Ti6IrHg (space group Pm-3)
functional: DFT-r2SCAN
EFG tensor eigenvalue Vzz for Ti: -4.48 ×10²¹ V/m²
EFG asymmetry parameter η at the Ti site: 0.82
size of the Ti NMR quadrupolar coupling CQ: 26.8 MHz
highest ν_NQR(Ti): 5.32 MHz

hexagonal BN(0001)/ThNiSn(110) heterostructure
functional: r²SCAN+rVV10 with HSE06 band edges
band offset VBM(BN) − VBM(ThNiSn): -3.78 eV
band offset CBM(BN) − CBM(ThNiSn): 1.50 eV

AgAsO3 (space group R-3)
functional: DFT-r2SCAN
average volume per atom: 11.9 Å3/atom
lab value: AgAsO3 (Pca21): volume 13.57 Å³/atom (diffraction)

Ba2CuGe2Si (space group Fmmm)
functional: DFT-r2SCAN
wavelength of the dip in reflectivity: 450 nm
reflectance at the dip minimum: 39 %

EuYbSn (space group P63/mmc)
functional: DFT-r2SCAN
EFG tensor eigenvalue Vzz for Eu: 0.47 ×10²¹ V/m²
EFG asymmetry parameter η at the Eu site: 0.00
size of the Eu NMR quadrupolar coupling CQ: 10.2 MHz
highest ν_NQR(Eu): 3.06 MHz
EFG tensor eigenvalue Vzz for Sn: 5.24 ×10²¹ V/m²
EFG asymmetry parameter η at the Sn site: 0.00

K2Li4BiSb (space group Pmm2), -2.25% uniaxial strain along [001]
functional: DFT-r2SCAN
theoretical bandgap energy: 1.08 eV

YBiO3 (space group R3c)
functional: DFT-HSE06
theoretical direct gap Eg^dir: 4.52 eV
lab value: YBiO3 (defective fluorite-type cubic, Fm-3m): smallest direct gap 3.6 eV (film, spectroscopic ellipsometry and optical transmission)

dhcp La (20-23)
functional: DFT-r2SCAN
specific surface energy: 0.78 J m⁻²

A-site-ordered perovskite CaCu3Fe4O12 (space group Im-3)
functional: r²SCAN+U
magnetic moment per atom: 0.00 μB per atom

Na2S (space group Pnma)
functional: DFT-r2SCAN
Pugh's ductility index (B/G): 2.15
compressional wave velocity: 4.96 km/s
transverse wave speed cT: 2.66 km/s
mean sound velocity vm: 2.97 km/s
Debye temp.: 319 K
minimum lattice thermal conductivity κ_min: 0.75 W m⁻¹ K⁻¹

LaIr (space group Pnma)
functional: DFT-r2SCAN
absorptive part of the interband relative permittivity at 3 eV: 18
absorptive part of the interband relative permittivity at 5 eV: 8.2

Mg4ZnSe5 (space group Cmc21), ion: Mn2+
functional: a hybrid's calculation of manganese's light (HSE06 ΔSCF on r²SCAN+U's structure, scaled to measurement)
luminescence energy of divalent manganese: 2.219 eV

GeW2O7 (space group P4/nmm)
functional: r²SCAN+U+rVV10
calculated density: 5.53 g cm⁻³
decomposition energy ΔEd (compound minus competing phases): 287 meV/atom
Fermi-level density of states: 0.21 per eV per atom

PbAlSbO6 (space group P-31c)
functional: DFT-r2SCAN
formation energy relative to the convex hull: 17 meV/atom
cohesive energy: 4.74 eV/atom
calculated density: 7.35 g cm⁻³
SOC-corrected formation energy: -1.812 eV/atom

HoTiGe (space group P4/nmm)
functional: DFT-r2SCAN
remark: metallic, and in good metals electrons carry most of the heat
Pugh's ductility index (B/G): 1.56
compressional wave velocity: 4.80 km/s
transverse wave speed cT: 2.82 km/s
mean sound velocity vm: 3.13 km/s
Debye temp.: 339 K
minimum lattice thermal conductivity κ_min: 0.77 W m⁻¹ K⁻¹

CaNb2O6 (space group P-3)
functional: DFT-r2SCAN
calculated density: 4.46 g cm⁻³
decomposition energy ΔEd (compound minus competing phases): 36 meV/atom
cohesive energy: 6.63 eV/atom
lab value: CaNb2O6 (Pbcn): density 4.76 g/cm³ (from XRD lattice parameters)

AgMg2GaS4 (space group I-42m), Mg-on-Ag antisite
functional: DFT-HSE06
remark: further charges may be stable
(0/1+) CTL above the VBM: 3.20 eV
(0/1+) CTL below the CBM: 0.06 eV

La2IrGe3 (space group P6/mmm)
functional: DFT-r2SCAN
EFG tensor eigenvalue Vzz for Ge: 7.66 ×10²¹ V/m²
size of the Ge NMR quadrupolar coupling CQ: 36.3 MHz
highest ν_NQR(Ge): 6.05 MHz

LiTaO2 (space group P63/mmc)
functional: r²SCAN+D3(BJ)
lowest q = 0 optical phonon frequency ν_opt (minus sign if imaginary): 57.64 1/cm
average high-frequency dielectric constant: 7.376
long-wavelength refractive index n∞ averaged over polarisation directions: 2.716
optical anisotropy Δn (ne − no): -1.151

MgIrAs2Se6 (space group Pbca)
functional: r²SCAN+rVV10
magnetic moment per atom: 0.00 μB per atom

RuZn13 (space group C2/m)
functional: DFT-r2SCAN
DOS at the Fermi level: 0.22 per eV per atom

BaSrCaSeO6 (space group F-43m)
functional: a hybrid's calculation of manganese's light (HSE06 ΔSCF on r²SCAN+U's structure, scaled to measurement)
luminescence energy of divalent manganese: 2.302 eV

ScAsTe3 (space group R3m), temperature: 300
functional: Boltzmann equation in PET-MAD, on a structure that the potential relaxed and DFT didn't
off-diagonal fraction κOD/κL at room temperature (phonon Boltzmann transport, MLFF): 7.38 %
relative contribution of four-phonon processes to the scattering of heat-carrying modes at room temperature, from the Boltzmann transport equation with a machine-learned potential: 12.5 %
κ-weighted median phonon MFP (MLIP, BTE, 300 K): 17.0 nm
a-axis lattice thermal conductivity at room temperature (BTE, machine-learned potential): 2.49 W m⁻¹ K⁻¹
lattice contribution to the thermal conductivity along b at room temperature (Boltzmann transport, ML interatomic potential): 2.49 W m⁻¹ K⁻¹
κL along c at room temperature (MLIP-BTE): 0.59 W m⁻¹ K⁻¹

HfV2O (space group Cmmm)
functional: DFT-HSE06
remark: doubtful: it relaxed to a cell whose proportions differ from the given one's by over 8%
average volume per atom: 13.1 Å3/atom